First-principles data

According to r²SCANh, NaCu3Co4O12 (Im-3) has a formation energy from the elements of -0.99 eV atom⁻¹. At the PBEsol level, Nb3Te (Pm-3n) shows a formation energy from the elements of -0.25 eV atom⁻¹. At the r²SCAN level, rock-salt CsF (NSP calculation) shows a formation energy from the elements of -2.86 eV atom⁻¹. Measurements on CsF (Fm-3m) find a formation enthalpy of -2.825 eV/atom (298 K, thermochemical tables). At the r²SCAN level, Hf2GeO6 (C2/c) shows a formation energy from the elements of -3.12 eV atom⁻¹.